Calculated properties

- rhombohedral ScCuO$_{2}$, +3% biaxial strain parallel to (10$\bar{1}$0): HSE03 calculated min. direct gap 3.402 eV [lab value: unstrained ScCuO2 (3-layer polytype, R-3m): optical gap 3.88 eV (powder, UV-vis absorption spectra)]
- Pt (space group Fm$\bar{3}$m): DFT-PBE volume 15.6 A^3/atom [lab value: volume 15.09 Å³/atom (diffraction)]
- lithium cobalt oxide (LiCoO2) (space group No. 66): r2SCAN+U ΔH$_{f}$ -1.62 eV per atom [lab value: LiCoO2 (R-3m): formation enthalpy -679.6 kJ/mol (powder, 300 K)]
- xenotime-type LuAsO$_{4}$: DFT-PBEsol volumetric mass density 6.858 g/cc, average distance from each atom to its closest neighbor 1.798 angstrom, lattice parameter a 6.975 angstrom, unit-cell parameter c 6.249 angstrom, mean distance between the lutetium site and the 8 closest atoms 2.309 angstrom [lab value: a = 6.949, c = 6.227 Å (zircon)]
- In$_{3}$GaTeSe$_{3}$ (space group Cm), 2D sheet, 1 ML: PBE+D3(BJ) cleavage energy E$_{cl}$ 0.31 J/m²
- NiHg (space group Pm-3m): DFT-r2SCAN volumetric mass density 14.31 g/cc, formation energy with respect to competing phases 234 meV/atom, E$_{coh}$ per atom 2.33 eV per atom, density of states at the Fermi level 0.58 per eV per atom [lab value: NiHg (AuCu (L1_0) type, P4/mmm): density 15.4 g/cm³ (X-ray density, X-ray diffraction)]
- TiFeCl$_{6}$ (space group R3), 2D sheet, 1 ML: DFT (LDA) cleavage energy E$_{cl}$ 0.26 J/m²
- LiGaB$_{2}$O$_{5}$ (space group Pna2$_{1}$): G0W0 from r2SCAN, before the exciton calculated fundamental gap from G0W0 without electron–hole interaction 8.27 eV